Calculations on a substitutionally disordered alloy of Cu2Cd0.5Zn0.5GeSe4 (I-42m) with HSE yield a calculated band gap with spin-orbit coupling of 0.79 eV and a calculated gap bowing of -0.04 eV. With r²SCAN, we obtain for Pd2Au3Bi2 (P-1) a mean Bader basin volume (Pd) of 17.7 Å³, a mean Bader basin volume (Au) of 21.0 Å³ and a mean Bader basin volume (Bi) of 22.4 Å³. Calculations on a cubic Pt (100)/cubic Lu2O3 (110) Schottky contact, lattice match 3 with r2SCAN+rVV10 with HSE06 band edges (remark: this method failed a lab check: a barrier's change between two metals on one substrate) yield an electron barrier of 3.19 eV and a hole barrier of 2.52 eV. Calculations on the (111) surface of C12H8Hg2I4N6 (P-1) (ending in 2 H over H, C2N2 (out of C2N2I) and CN, from the bulk band edges) with HSE yield a surface electron affinity of 4.17 eV. With r²SCAN, we obtain for Cd3NiCr8S16 (Cmc21) a largest atomic moment of 2.80 μB and a magnetisation of 0.49 T. Calculations on CaPd5B2 (Immm) with r²SCAN yield a calculated band gap of 0.00 eV. With r²SCAN, we obtain for anatase TiO2 (I41/amd) a percent change of axes for 1 percent of volume (a) of 0.17 and a percent change of axes for 1 percent of volume (c) of 0.66. With r2SCAN+rVV10, we obtain for Mg7Bi5 (C2/m) an interband ε2 (3 eV) of 25 and an interband ε2 (5 eV) of 7.0. Calculations on Mn2FeTaO6 (R3) with r2SCAN+U yield a shear modulus of 76 GPa and a Young's modulus of 200 GPa. Calculations on CaCu3O4 (P4/mmm) with r2SCAN+U+rVV10 yield a density of 5.17 g/cm³ and an energy above competing phases of 81 meV/atom. With r2SCAN + SOC, we obtain for SiAsS (P-1) a undoped conductivity over relaxation time (best conducting, 900 K) of 0.0012 ×10¹⁸ per Ω m s, a undoped conductivity over relaxation time (second, 900 K) of 0.00073 ×10¹⁸ per Ω m s and a undoped conductivity over relaxation time (third, 900 K) of 0.00061 ×10¹⁸ per Ω m s. Calculations on CaNi(SO4)2 (C2/m) with r2SCAN+U yield a net moment of 0.00 μB/atom. With r²SCAN, we obtain for wurtzite MgS (P63mc) a gap slope with pressure of 84.2 meV/GPa, a calculated gap slope with log volume of -5.03 eV, a calculated least direct gap slope with log volume of -5.03 eV and a hydrostatic bulk modulus of 59.7 GPa. When MgS (Fm-3m) is measured, the bulk modulus is 78.9 GPa (powder, high-pressure equation of state). Calculations on Ta3AsTe3 (P63/m) with r²SCAN yield an interband ε2 (0.5 eV) of 37, an interband ε2 (0.75 eV) of 23, an interband ε2 (1 eV) of 18, an interband ε2 (1.25 eV) of 17, an interband ε2 (1.5 eV) of 18 and an interband ε2 (2 eV) of 10. With r2SCAN+rVV10, we obtain for Sr3Ce2PuAs6 (C2/m) a net moment of 0.00 μB/atom. With HSE, we obtain for a substitutionally disordered alloy of GaxIn1−xSb (x = 0.111) (F-43m) a calculated band gap with spin-orbit coupling of 0.15 eV and a calculated gap bowing of 0.38 eV. With GW (G₀W₀@HSE06), we obtain for Ag2HgSnTe3S (Cm) a calculated band gap of 0.68 eV. Calculations on Ti3NbMn2 (P4/mmm) with r²SCAN yield a states at the Fermi level of 0.89 per eV per atom. With r²SCAN, we obtain for orthorhombic LuAlO3 an electronic permittivity by r2SCAN of 3.82. With r²SCAN, we obtain for KZrS2 (R-3m) a plasma frequency of 3.66 eV, a rms Fermi velocity of 5.29 ×10⁵ m/s, a resistivity times mean free path of 20.0 ×10⁻¹⁶ Ω m², a lowest plasma frequency of 1.06 eV, a highest plasma frequency of 4.42 eV and a resistivity times mean free path along best axis of 13.7 ×10⁻¹⁶ Ω m². With r²SCAN, we obtain for LaRu2IrB2 (Cmmm) a bulk modulus of 232 GPa. With HSE, we obtain for Cu2MgSiS4 (I-42m) a calculated band gap of 3.02 eV. Measurements on Cu2MgSiS4 (orthorhombic, Pmn21) find a band gap of 3.2 eV. Calculations on La2MgAg3 (P-3m1) with r²SCAN yield a mean Bader charge (La) of 1.36 e, a mean Bader charge (Mg) of 1.32 e and a mean Bader charge (Ag) of -1.35 e. With r2SCAN with HSE06 band edges, we obtain for a Vac_In center in InAlN2 (Pmc21) a transition level above valence band (0/-1) of 1.44 eV, a transition level below conduction band (0/-1) of 1.06 eV, a transition level above valence band (-1/-2) of 1.90 eV and a transition level below conduction band (-1/-2) of 0.61 eV.